First-principles data

Q: What does DFT (PBEsol) give for Cs3K3Bi2 (P3m1)?
A: The V/N is 49.2 Å³/atom.

Task: estimate the r²SCAN+U result for Sr₃YMn₂O₈ (Amm2).
Answer: number of 4d electrons per yttrium atom in filled states 1.2, band center ε_4d − E$_F$ of occupied Y states -3.96 eV, number of 3d electrons per manganese atom in filled states 4.9, band center ε_3d − E$_F$ of occupied Mn states -4.83 eV, number of 2p electrons per oxygen atom in filled states 5.1 and band center ε_2p − E$_F$ of occupied O states -3.68 eV

Q: What does PBEsol+DMFT give for VRe (Imma, no. 74)?
A: The largest screened d-shell local moment in the paramagnetic phase is 0.088 Bohr magnetons, the maximum short-time (τ = 0) d-shell moment is 1.777 Bohr magnetons and the quasiparticle mass renormalization is 1.122.

Task: estimate the r²SCAN shifted to the HSE06 gap result for CsKNa$_2$Li$_{12}$Si$_4$O$_{16}$ (I4/m, no. 87).
Answer: ordinary refractive index at 589 nm 1.62 and refractive index n$_c$ at 589 nm 1.61

Task: estimate the hybrid DFT (HSE06) result for GeBi$_2$S$_2$Te$_2$ (Pmm2, no. 25) (at 0.5 GPa).
Answer: calculated E$_g$ 0.17 eV

Task: estimate the r²SCAN+U+rVV10 result for Tl$_4$VCl$_7$ (C2/m, no. 12).
Answer: largest sphere-integrated spin magnetisation 1.76 Bohr magnetons

Q: What does r²SCAN+rVV10 give for the (10-1) surface of RbScAl4CTeSe5 (Cm)?
A: The surface energy per unit area is 0.74 J m-2.

Q: What does DFT (r2SCAN) give for Co$_4$AgGa$_5$ (P4/mmm, no. 123)?
A: The reflectivity (450 nm) is 43 %, the reflectivity (550 nm) is 46 %, the reflectivity (633 nm) is 51 % and the reflectivity (650 nm) is 52 %.

Task: estimate the G₀W₀@HSE06 result for zinc-blende ZnS (F-43m).
Answer: minimum direct G0W0 band gap (HSE06 starting point) 4.04 eV and smallest vertical gap relative to the band gap E$_g$, both from HSE06-based G₀W₀ 0.00 eV
As measured, it has a band gap of 3.6 eV (β, 0 K).

Q: What does r²SCAN+rVV10 give for C22H24N4NiO8 (P-1)?
A: The formation enthalpy is -0.36 eV per atom.

Task: estimate the DFT (r2SCAN) result for AgSnTeO$_6$ (C2/c, no. 15).
Answer: energy separation to the next valence band of the same spin 0.36 eV

Task: estimate the r²SCAN+U shifted to the HSE06 gap result for delafossite CuCoO2 (R-3m).
Answer: ordinary refractive index at 589 nm 3.06 and refractive index n$_c$ at 589 nm 2.82

Q: What does r²SCAN+SOC give for Hg$_2$GaAl (C2/m, no. 12) (remark: doubtful)?
A: The average Fermi velocity is 11.61 10⁵ m/s.

Task: estimate the PET-OMat-S (machine-learned potential) result for Pd5Si (R32).
Answer: lowest optical phonon frequency at Γ (imaginary shown as negative) -50.08 cm-1

Q: What does DFT (r2SCAN) give for BaSc2Se4 (Cmcm)?
A: The r2SCAN band gap without spin-orbit coupling is 0.89 eV.

Task: estimate the SCAN+rVV10 result for the neutral O$_\text{i}$ defect in FrYO$_2$ (P6$_3$/mmc, no. 194) (32-atom cell, from the pure elements) (remark: doubtful: it includes the strain energy of another functional's geometry).
Answer: formation energy E$_f$ 1.83 eV

Task: estimate the DFT (r2SCAN) result for Mg8CuAs6 (P31m).
Answer: net spin moment 0.00 μ_B/atom

Task: estimate the DFT (r2SCAN) result for Ni$_4$CuAl$_3$ (P4/mmm, no. 123).
Answer: reflectivity (450 nm) 44 %, reflectivity (550 nm) 52 %, reflectivity (633 nm) 58 % and reflectivity (650 nm) 59 %

Q: What does r²SCAN with HSE06 band edges give for the N$_\text{O}$ defect in clinoenstatite (MgSiO$_3$) (site 4e at 0.39 0.22 0.51)?
A: The unpaired-electron count n$_{unp}$ at a net charge of +1 is 0.00, the unpaired-electron count n$_{unp}$ at a net charge of 0 is 1 and the unpaired-electron count n$_{unp}$ at a net charge of -1 is 0.00.

Task: estimate the r²SCAN + SOC result for electron transport in Y$_2$Se$_3$ (Fddd, no. 70).
Answer: S (300 K, doping 1e+18 cm⁻³) -493 μV K⁻¹, S (300 K, doping 1e+19 cm⁻³) -299 μV K⁻¹, S (300 K, doping 1e+20 cm⁻³) -130 μV K⁻¹ and S (300 K, doping 1e+21 cm⁻³) -29 μV K⁻¹

Task: estimate the r²SCAN+rVV10 result for NaAgPbBr$_4$ (Imma, no. 74).
Answer: electric field gradient (EFG) V$_{zz}$ at lead nuclei -6.89 ×10²¹ V/m² and EFG asymmetry (Pb) 0.66

Q: What does r²SCAN+U give for MgNi$_4$O$_8$ (R$\bar{3}$m, no. 166)?
A: The C$_{11}$ is 318 GPa, the C$_{12}$ is 82.5 GPa, the C$_{13}$ is 60.1 GPa, the C$_{33}$ is 166 GPa, the C$_{44}$ is 48.9 GPa and the C$_{14}$ is -2.8 GPa.

Q: What does B3PW91 give for α-PbO (P4/nmm) (-1.5% biaxial strain in the (110) plane)?
A: The calculated lowest direct band-gap energy E$_{dir}$ is 3.581 eV.
As measured, unstrained PbO (P4/nmm) has a smallest direct gap of 2.84 eV (300 K, optical absorption).

Q: What does r²SCAN+rVV10 give for AlNO$_4$ (P$\bar{1}$, no. 2)?
A: The formation enthalpy is -1.46 eV per atom.